Calculated properties

Within DFT-PBEsol, Rb [Im-3m] (+0.8% biaxial strain in the (001) plane) (remark: doubtful: the k-mesh, or the interpolation on it, may be too coarse) is found to have a phonon-induced electrical resistivity parallel to the basal plane at 300 K of 13.63 μΩ·cm, a phonon-limited resistivity along the c axis at 300 K of 14.50 μΩ·cm, a total EPC strength λ of 0.167 and a mean free path of electrons at 300 K of 18.83 nm. When unstrained Rb (Im-3m) is measured, the resistivity is 12.5 μΩ cm (DC). When unstrained Rb (bcc, Im-3m) is measured, the resistivity is 12.5 μΩ cm (293 K). Within DFT-PBEsol, AlB2-type TiB2 [P6/mmm] (-4.5% biaxial strain in the (0001) plane) is found to have a phonon-induced electrical resistivity parallel to the basal plane at 300 K of 4.095 μΩ·cm and a mean free path of electrons at 300 K of 53.49 nm. As measured, unstrained TiB2 (P6/mmm) has a resistivity of 6.7 μΩ cm (single crystal, 298 K, 16.5 and 90 deg orientation to growth axis). Nb2CGa MAX phase was studied in DFT-PBEsol, where its phonon-induced electrical resistivity parallel to the basal plane at 300 K equals 16.87 μΩ·cm, its phonon-limited resistivity along the c axis at 300 K equals 42.04 μΩ·cm, its total EPC strength λ equals 0.381 and its mean free path of electrons at 300 K equals 6.761 nm. AlV2C MAX phase (at 3 GPa) was studied in DFT-PBEsol, where its phonon-induced electrical resistivity parallel to the basal plane at 300 K equals 11.90 μΩ·cm, its phonon-limited resistivity along the c axis at 300 K equals 50.12 μΩ·cm, its total EPC strength λ equals 0.272 and its mean free path of electrons at 300 K equals 8.201 nm. Experiment gives AlV2C (211 MAX phase, P63/mmc) at ambient pressure a resistivity of 25 μΩ cm (300 K). Experiment gives AlV2C (P63/mmc) at ambient pressure a resistivity of 26 μΩ cm (295 K). TiTaC2 [R3m] was studied in DFT-PBEsol, where its phonon-induced electrical resistivity parallel to the basal plane at 300 K equals 22.12 μΩ·cm, its phonon-limited resistivity along the c axis at 300 K equals 18.30 μΩ·cm, its total EPC strength λ equals 0.418 and its mean free path of electrons at 300 K equals 7.117 nm. Within DFT-r2SCAN, alpha-Ta (+1.5% biaxial strain in the (001) plane) is found to have a phonon-induced electrical resistivity parallel to the basal plane at 300 K of 15.82 μΩ·cm, a phonon-limited resistivity along the c axis at 300 K of 14.81 μΩ·cm, a total EPC strength λ of 1.062 and a mean free path of electrons at 300 K of 3.193 nm. In experiments on unstrained Ta (Im-3m), the resistivity is 13.5 μΩ cm (bulk) and the electron–phonon coupling constant is 0.69 (empirical, from tunnelling, Tc and specific heat). In experiments on unstrained Ta (bcc, Im-3m), the resistivity is 13.1 μΩ cm. Within DFT-PBEsol, Au2Sc [I4/mmm] is found to have a phonon-induced electrical resistivity parallel to the basal plane at 300 K of 9.051 μΩ·cm, a phonon-limited resistivity along the c axis at 300 K of 10.88 μΩ·cm, a total EPC strength λ of 0.160 and a mean free path of electrons at 300 K of 17.36 nm. Within DFT-r2SCAN, hcp Ag [P63/mmc] (started as hcp) is found to have a phonon-induced electrical resistivity parallel to the basal plane at 300 K of 1.896 μΩ·cm, a phonon-limited resistivity along the c axis at 300 K of 1.942 μΩ·cm, a total EPC strength λ of 0.148 and a mean free path of electrons at 300 K of 45.98 nm. As measured, Ag (Fm-3m) has a resistivity of 1.6 μΩ cm (bulk) and an electron–phonon coupling constant of 0.13 (recommended thermodynamic lambda). As measured, Ag (fcc, Fm-3m) has a resistivity of 1.62 μΩ cm (293 K).